DFT results

NaCl-type LaTe by DFT (PBE) → volume 34.1 Å³/atom; vs expt.: volume = 33.32 Å³/atom (diffraction)
SrHgS2 (R-3m) by HSE06 hybrid DFT → energy of formation -1.12 eV/atom
YBe2Si2 (I4/mmm), no spin by r2SCAN meta-GGA → volume 14.8 Å³/atom
PdGa2Cl6 (Fm-3m) by HSE06 hybrid DFT → theoretical least direct gap 1.62 eV
Nowotny–Juza LiZnAs by DFT (PBEsol) → shear modulus (Hill average) 43.90 GPa, Young's modulus (Hill average) 106.0 GPa, elastic constant C11 109.8 GPa, elastic constant C12 35.68 GPa, elastic constant C44 49.16 GPa, Poisson's ratio (Hill average) 0.207
PbSnO2 (P4mm), nanosheet, 2 layers by rev-vdW-DF2 (remark: doubtful) → surface ionization energy 5.61 eV
fluorite-type PtAl2 (Fm-3m), at 3 GPa by DFT (PBEsol) → volume 16.7 Å³/atom; vs expt.: PtAl2 (Fm-3m) at ambient pressure: volume = 17.20 Å³/atom (diffraction)
SrCd2Si2 (I4/mmm) by PET-OMAD-S (machine-learned potential) → volume 21.7 Å³/atom
BN(110) slab (F-43m), 12.8 Å film by HSE06@PBE → theoretical band gap 3.98 eV; vs expt.: bulk BN (cubic, F-43m): band gap = 6.4 eV
HfTeI (P-1) by optB86b-vdW → energy of formation -0.76 eV/atom
Cu3LaAl2O6 (C2/m) by SCAN → theoretical band gap 2.22 eV
VGa2 (P6/mmm) by PET-OMat-S (machine-learned potential) → lowest optical phonon at the zone centre (negative if imaginary) 72.54 cm⁻¹